Simulation summary

DFT-r2SCAN gives Bi substituting for Te (site 4 of 5) in MgCd4Te5 in R3m (substituted fraction x = 1/20) a lattice constant a of 4.618 Å, a lattice constant c of 56.97 Å, a mean distance from the doped site to its 4 nearest neighbours of 2.873 Å and a change in volume per atom of 0.310 %.
revPBE predicts that tarapacaite (K2CrO4) (remark: it relaxed far from the starting structure) has a lattice constant a of 8.112 Å, a lattice constant b of 6.140 Å and a lattice constant c of 11.328 Å. When K2CrO4 (Pnma) is measured, a = 5.92 Å (oP28, on the paper's own axes).
DFT-r2SCAN gives Ag substituting for Ca in double perovskite Sr2CaMoO6 (substituted fraction x = 1/4) a lattice constant a of 5.763 Å, a lattice constant b of 5.884 Å, a lattice constant c of 9.929 Å, a mean distance from the doped site to its 6 nearest neighbours of 2.282 Å and a change in volume per atom of -0.427 %.
r²SCAN+D3(BJ) gives As4Se3 in Pnma a lattice constant a of 9.483 Å, a lattice constant b of 7.987 Å, a lattice constant c of 10.50 Å, a density of 4.481 g/cm³ and a mean distance to the nearest neighbour of 2.360 Å. Experimentally, it has a = 9.46, b = 7.97, c = 10.47 Å (on the paper's own axes).
DFT-r2SCAN gives BaCa3Rh6Cu2 in R3m (-3.6% [0001] uniaxial strain) a lattice constant a of 5.456 Å, a lattice constant c of 24.61 Å, a density of 7.869 g/cm³, a mean distance to the nearest neighbour of 2.705 Å, a shortest distance from Rh to its first shell of neighbours of 2.550 Å and a longest distance from Rh to its first shell of neighbours of 3.163 Å.
DFT-r2SCAN predicts that MgRh2 in Fd-3m has a lattice constant a of 7.238 Å.
DFT-HSE06 predicts that K2LiGaF6 in Fm-3m (at 5 GPa) has a lattice constant a of 7.797 Å, a density of 3.767 g/cm³, a mean distance to the nearest neighbour of 2.076 Å, a shortest distance from Li to its first shell of neighbours of 2.008 Å, a longest distance from Li to its first shell of neighbours of 2.008 Å and a change in volume of -7.631 %. In experiments on K2LiGaF6 (Fm-3m) at ambient pressure, a = 7.97 Å (powder X-ray diffraction).
DFT-r2SCAN gives PdNiGe in P4/nmm (+1.5% [110] uniaxial strain) a lattice constant a of 3.631 Å, a lattice constant c of 6.183 Å, a density of 9.687 g/cm³, a mean distance to the nearest neighbour of 2.391 Å, a shortest distance from Ni to its first shell of neighbours of 2.359 Å and a longest distance from Ni to its first shell of neighbours of 2.591 Å. When unstrained PdNiGe (PbFCl type, P4/nmm) is measured, a = 3.595, c = 6.272 Å (X-ray diffraction) and the density is 9.74 g/cm³ (X-ray density, X-ray diffraction).
r²SCAN+D4 gives RbCuZrSe3 in Cmcm a lattice constant a of 3.899 Å, a lattice constant b of 15.181 Å and a lattice constant c of 10.202 Å. Measurements on it find a = 3.895 Å (single crystal, 293 K, single-crystal X-ray diffraction, on the paper's own axes).